DFT results

compound; symmetry; case; expt.; method; remark; result
Th2Pd2In; P4/mbm; (201) surface, ending in Pd over Th; -; r2SCAN; -; outward shift δz of outer Pd atoms with respect to mid-slab -0.26 Å
Al₃ScC₃; P6₃/mmc; hydrogen interstitial (Hᵢ); -; HSE06; -; "trap level Et − Ev (+/0) 0.74 eV; trap depth Ec − Et (+/0) 0.00 eV"
HgTeO₄; C2/c; temperature: 300; -; r2SCAN; -; c-axis κ_lat at 300 K from first-principles Boltzmann transport (r²SCAN) 8.03 W m-1 K-1
AlTlPAs; I4₁md; -; -; LDA (VWN); -; calculated Eg 0.00 eV
chalcopyrite magnesium silicon diphosphide; -; -; a = 5.72, c = 10.11 Å, density = 2.29 g/cm³ (chalcopyrite, from lattice constants); r2SCAN; -; "cell parameter a 5.713 Å; length of lattice vector c 10.18 Å; calculated density 2.284 g cm⁻³; avg. NN distance rNN 2.323 Å; shortest P–neighbor distance in the first coordination shell 2.250 Å; longest P–X distance (X = first-shell neighbor) 2.250 Å"
cubic perovskite barium metastannate; -; at 600 K; -; r2SCAN; -; "third-order anharmonic force in classically sampled thermal configurations as a percent of the harmonic force 21; four-phonon percentage of the total scattering rate of heat-carrying phonons 19; percentage contribution of tunneling to thermal conductivity 10"
Tl2Cu2USe4; C2/m; -; -; r2SCAN+rVV10 shifted to the HSE06 gap; -; "index of refraction at 589 nm for light polarized 4° from the c-axis 3.11; index of refraction along b at a wavelength of 589 nm 3.39; index of refraction at 589 nm approximately perpendicular to the bc-plane 3.42"
IrRhCrW; Pmmm; -; -; r2SCAN; -; "Cr–Rh nearest-neighbor distance 2.69 Å; W–Ir nearest-neighbor distance 2.69 Å"
NiSmSrO₄; I4mm; -; -; r2SCAN; -; atomic volume 12.3 Å3/atom
In₀.₅₆₂₅Al₀.₁₈₇₅Ga₀.₂₅Sb/InSb heterojunction (substrate: InSb(001)); -; -; -; HSE06 + spin-orbit coupling; -; "ΔEc (second layer relative to the first layer) -0.0948 eV; ΔEv (first layer relative to the second layer) 0.0358 eV; calculated Eg(first layer) 0.136 eV; calculated Eg(second layer) 0.0771 eV"
Zn₅Cu₄La₂; Fmmm; -; -; r2SCAN; -; electrical resistivity due to phonon scattering at 300 K along the least resistive direction 28.54 μΩ·cm
YNiAl4Ge2; R-3m; neutral Ni vacancy, Ni-rich; -; r2SCAN; -; "formation energy before relaxation 2.98 eV; total moment difference (final − initial) 0.0 Bohr magnetons"
Sn₂Y₅Ge₂; Cmce; -; -; r2SCAN; -; mean imaginary part of the interband dielectric function from 800 to 2500 nm 23
ZrTlNaBr₆; P-31c; -; -; r2SCAN+rVV10; -; "Zr–Br nearest-neighbor distance 2.64 Å; Na–Br nearest-neighbor distance 2.91 Å; Tl–Br nearest-neighbor distance 3.25 Å"
ZrS3; Cmcm; (170) surface, ending in S over S, S, Zr, S and Zr, from the bulk band edges; -; HSE06; -; surface electron affinity 4.59 eV
SrPdZn2Sn; Imm2; 119Sn Mössbauer spectrum; -; r2SCAN; -; "Sn isomer shift relative to CaSnO₃ or SnO₂ 1.89 mm/s; quadrupole splitting (QS) at the Sn site -0.69 mm/s; EFG tensor eigenvalue Vzz for Sn 8.19 ×10²¹ V/m²; EFG asymmetry parameter η at the Sn site 0.35"
LiLaGe; P-62m; -; -; r2SCAN; -; "absorption cross section per unit volume of a small sphere in water from 400 to 700 nm 13 μm²/μm³; absorption cross section per unit volume of a small sphere in water from 700 to 1350 nm 2.6 μm²/μm³"
MgZnSe2; P3m1; -; -; r2SCAN+rVV10; -; "electron DOS mass mde 0.16 mₑ; electron effective density of states (Nc) at 300 K 1.7e+18 cm⁻³; energy separation between the two lowest conduction bands 1.78 eV; valence-band hole effective mass 1.2 mₑ; density-of-states mass md* for holes 2.1 mₑ; effective density of states in the valence band at 300 K 7.4e+19 cm⁻³"
B₄PN₃; Imm2; -; -; r2SCAN+rVV10; -; mean interatomic distance between phosphorus and its 3 nearest neighbouring atoms 1.776 Å
Cu₃Ni₂Mg; C2/m; substitutional platinum impurity at the copper site (Pt(Cu)), 1 in 18; -; optB86b-vdW; doubtful: it includes the strain energy of another functional's geometry; substitution energy E_sub -0.88 eV
IrLi₇O₆; R3; -; -; r2SCAN; -; "Li–O nearest-neighbor distance 1.86 Å; Ir–O nearest-neighbor distance 1.98 Å"
Cs2PbCo3F12; P-1; -; -; r2SCAN+U; -; "hole mass 2° off [101] 3.5 mₑ; hole mass 5° off [10−1] 25 mₑ"
Sc2Rh5P2; P4/mmm; -; -; r2SCAN; -; bulk modulus K 189 GPa
Ba2Cu2ZrSe5; C2/m; -; -; r2SCAN+rVV10; -; "average self-force constant of Ba 70 N/m; average self-force constant of Cu 67 N/m; average self-force constant of Zr 102 N/m; average self-force constant of Se 106 N/m"